crystal  symmetry  method  Sommerfeld coefficient γ, with spin-orbit coupling [mJ/(mol K²)]  lab value
Ta2Se  P4/nmm  PBEsol with the coupling to phonons, with spin-orbit coupling  9.24  Sommerfeld coefficient 12.39 mJ/(mol K²) (from the low-temperature heat capacity, on a polycrystal)